Experimental results

Ti2PbC (P63/mmc, Z = 2, powder) by measurement -> cell volume 122.3 Å³
C6H7ON3 (C2/c, 136 atoms per cell, 293 K, diffraction) by measurement -> cell volume 1298 Å³